Simulation summary

We ran a learned potential, harmonic, at constant volume, on a structure that the potential relaxed and DFT didn't on tetragonal K2Hg6S7 in #113 (element: K) and found that its harmonic heat capacity at 298 K by a learned potential is 352 J/(mol K).

When Tl8Co3Cl14 in C2 is calculated with a learned potential, harmonic, at constant volume, on a structure that the potential relaxed and DFT didn't, the harmonic heat capacity at 298 K by a learned potential is 600 J/(mol K).

We ran a learned potential, harmonic, at constant volume, on a structure that the potential relaxed and DFT didn't on tetragonal LiBH4 in #136 and found that its harmonic heat capacity at 298 K by a learned potential is 65.4 J/(mol K). Measurements on LiBH4 (Pnma) find a heat capacity of 82.6 J/(mol K) (298 K).

When rhombohedral Ca3CoScO6 in #167 (element: Ca) is calculated with a learned potential, harmonic, at constant volume, on a structure that the potential relaxed and DFT didn't, the harmonic heat capacity at 298 K by a learned potential is 211 J/(mol K).

We ran a learned potential, harmonic, at constant volume, on a structure that the potential relaxed and DFT didn't on LiH3SO5 in P1 and found that its harmonic heat capacity at 298 K by a learned potential is 126 J/(mol K).

We ran a learned potential, harmonic, at constant volume, on a structure that the potential relaxed and DFT didn't on MgPd2Si in Fm-3m and found that its harmonic heat capacity at 298 K by a learned potential is 92.8 J/(mol K).

We ran a learned potential, harmonic, at constant volume, on a structure that the potential relaxed and DFT didn't on Ca2PbIrO6 in P21 and found that its harmonic heat capacity at 298 K by a learned potential is 202 J/(mol K).

We ran a learned potential, harmonic, at constant volume, on a structure that the potential relaxed and DFT didn't on tetragonal Pt4CuGaGe in #123 and found that its harmonic heat capacity at 298 K by a learned potential is 166.6 J/(mol K).

We ran a learned potential, harmonic, at constant volume, on a structure that the potential relaxed and DFT didn't on triclinic LiCa4B3O9 in #1 and found that its harmonic heat capacity at 298 K by a learned potential is 284 J/(mol K).

We ran a learned potential, harmonic, at constant volume, on a structure that the potential relaxed and DFT didn't on TiCoP in Pnma and found that its harmonic heat capacity at 298 K by a learned potential is 63.3 J/(mol K).

We ran a learned potential, harmonic, at constant volume, on a structure that the potential relaxed and DFT didn't on hexagonal ordered CaMg0.5Cd1.5 in #194 and found that its harmonic heat capacity at 298 K by a learned potential is 72.6 J/(mol K).

We ran a learned potential, harmonic, at constant volume, on a structure that the potential relaxed and DFT didn't on rhombohedral NaTlS2O6 in #160 and found that its harmonic heat capacity at 298 K by a learned potential is 174 J/(mol K).

We ran a learned potential, harmonic, at constant volume, on a structure that the potential relaxed and DFT didn't on hexagonal KBaAu4 in #191 (element: Au) and found that its harmonic heat capacity at 298 K by a learned potential is 147.6 J/(mol K).

We ran a learned potential, harmonic, at constant volume, on a structure that the potential relaxed and DFT didn't on In(SH)S in Pmn21 and found that its harmonic heat capacity at 298 K by a learned potential is 77.6 J/(mol K).

We ran a learned potential, harmonic, at constant volume, on a structure that the potential relaxed and DFT didn't on monoclinic KNiSnO4 in #5 and found that its harmonic heat capacity at 298 K by a learned potential is 133.0 J/(mol K).

When tetragonal K2TlCl3 in #123 is calculated with a learned potential, harmonic, at constant volume, on a structure that the potential relaxed and DFT didn't, the harmonic heat capacity at 298 K by a learned potential is 145.8 J/(mol K).

When tetragonal GeP in #123 is calculated with a learned potential, harmonic, at constant volume, on a structure that the potential relaxed and DFT didn't, the harmonic heat capacity at 298 K by a learned potential is 45.6 J/(mol K). As measured, GeP (C2/m) has a heat capacity of 44.36 J/(mol K) (298.15 K, low-temperature calorimetry).

When triclinic KNaAl2Si2O8 in #1 is calculated with a learned potential, harmonic, at constant volume, on a structure that the potential relaxed and DFT didn't, the harmonic heat capacity at 298 K by a learned potential is 231 J/(mol K).

When AgPd3O3 in Pmm2 is calculated with a learned potential, harmonic, at constant volume, on a structure that the potential relaxed and DFT didn't, the harmonic heat capacity at 298 K by a learned potential is 140.0 J/(mol K).

We ran a learned potential, harmonic, at constant volume, on a structure that the potential relaxed and DFT didn't on orthorhombic BaVO3F in #62 and found that its harmonic heat capacity at 298 K by a learned potential is 117.0 J/(mol K).

We ran a learned potential, harmonic, at constant volume, on a structure that the potential relaxed and DFT didn't on monoclinic TeSeO4 in #4 and found that its harmonic heat capacity at 298 K by a learned potential is 115.2 J/(mol K).

We ran a learned potential, harmonic, at constant volume, on a structure that the potential relaxed and DFT didn't on cubic BaSrZnPb in #216 (element: Sr) and found that its harmonic heat capacity at 298 K by a learned potential is 98.4 J/(mol K).

When BaPbBr3Cl in Pmc21 is calculated with a learned potential, harmonic, at constant volume, on a structure that the potential relaxed and DFT didn't, the harmonic heat capacity at 298 K by a learned potential is 146.4 J/(mol K).

When cubic Li2PdSi in #216 (element: Si) is calculated with a learned potential, harmonic, at constant volume, on a structure that the potential relaxed and DFT didn't, the harmonic heat capacity at 298 K by a learned potential is 84.0 J/(mol K).

When hexagonal Mn2BiSb in #187 is calculated with a learned potential, harmonic, at constant volume, on a structure that the potential relaxed and DFT didn't, the harmonic heat capacity at 298 K by a learned potential is 96.4 J/(mol K).

When monoclinic Cs4Pb3F10 in #7 is calculated with a learned potential, harmonic, at constant volume, on a structure that the potential relaxed and DFT didn't, the harmonic heat capacity at 298 K by a learned potential is 403 J/(mol K).

When orthorhombic Ba7Sr2CaO10 in #25 is calculated with a learned potential, harmonic, at constant volume, on a structure that the potential relaxed and DFT didn't, the harmonic heat capacity at 298 K by a learned potential is 458 J/(mol K).

We ran PET-MAD, harmonic, at constant volume, on a structure that the potential relaxed and DFT didn't on tetragonal KBe2Sb2 in #139 and found that its harmonic heat capacity at 298 K by a learned potential is 112.5 J/(mol K).

When rhombohedral Ba2NiMnO6 in #166 is calculated with PET-OMat, harmonic, at constant volume, on a structure that the potential relaxed and DFT didn't, the harmonic heat capacity at 298 K by a learned potential is 207 J/(mol K).

When Li2HgCl4 in I-42m is calculated with a learned potential, harmonic, at constant volume, on a structure that the potential relaxed and DFT didn't, the harmonic heat capacity at 298 K by a learned potential is 158.2 J/(mol K).

We ran a learned potential, harmonic, at constant volume, on a structure that the potential relaxed and DFT didn't on CaGeP2S6 in P21 and found that its harmonic heat capacity at 298 K by a learned potential is 213 J/(mol K).

When rhombohedral NaLaO2 in #166 is calculated with a learned potential, harmonic, at constant volume, on a structure that the potential relaxed and DFT didn't, the harmonic heat capacity at 298 K by a learned potential is 88.0 J/(mol K).